Calculated properties

Compound & Symmetry & System & Functional & Mean atomic volume [Å³ per atom] & experimental value \\
\hline
S₂Sn & P2₁/c & (100) in-plane biaxial strain of -1% & rev-vdW-DF2 & 26.6 & - \\
Ga₆LiNi & P4/mmm & - & optPBE-vdW & 18.2 & - \\
InNaO₂ & R3̄m & - & BLYP & 13.3 & - \\
Sr8Pt2Au & C2/m & - & DFT (r2SCAN) & 40.9 & - \\
Sr2PbO4-type GeMn₂O₄ & - & - & r2SCAN+U & 10.3 & - \\
BrNaO₃ & P2₁3 & - & RPBE & 17.6 & volume 15.09 Å³/atom (diffraction) \\
Ba₂GeSe₆Si & C2 & - & HISS & 29.5 & - \\
Al₂BaGe₂ & Pnma & - & DFT (r2SCAN) & 24.1 & volume 23.98 Å³/atom (diffraction) \\
CaZn2 & Imma & - & AM05 & 20.2 & - \\
AlGeSe & R3̄m & - & r2SCAN+D4 & 24.3 & - \\
B3N2P & I-4m2 & +4.5% uniaxial strain along [100] & DFT (PBEsol) & 7.8 & - \\
Ag2ScRuO5 & I4mm & - & DFT (r2SCAN) & 13.2 & - \\
HfRhIr2 & P4/mmm & - & DFT (r2SCAN) & 15.2 & - \\
AsMo₂P & Pmn2₁ & - & AM05 & 14.9 & - \\
MgCd4SeTe4 & Imm2 & - & DFT (r2SCAN) & 33.4 & - \\
anatase HfO2 & I41/amd & - & optB88-vdW & 14.2 & HfO2 (P21/c): volume 11.53 Å³/atom (diffraction) \\
Br₈InK₃Tl₄ & R3̄m & - & r2SCAN+rVV10 & 35.6 & - \\
CaCuGe₂O₆ & C2/c & - & DFT (r2SCAN) & 11.9 & CaCuGe2O6 (P21/c): volume 11.71 Å³/atom (150 K, diffraction) \\
CuAlSnSe4 & Imma & - & MACE-MPA-0 (machine-learned potential) & 22.7 & - \\
V5Cr3 & R32 & - & r2SCAN+rVV10 & 12.6 & - \\
AuNbTi₂ & P4/mmm & - & DFT (r2SCAN) & 17.0 & - \\
AlIn₂Pd₂ & P3̄m1 & - & DFT (r2SCAN) & 18.4 & - \\
La4NSeS2 & P2/m & - & DFT (r2SCAN) & 24.6 & - \\
Ga₂Ge₃Hf₅ & R3̄m & - & DFT (r2SCAN) & 20.2 & - \\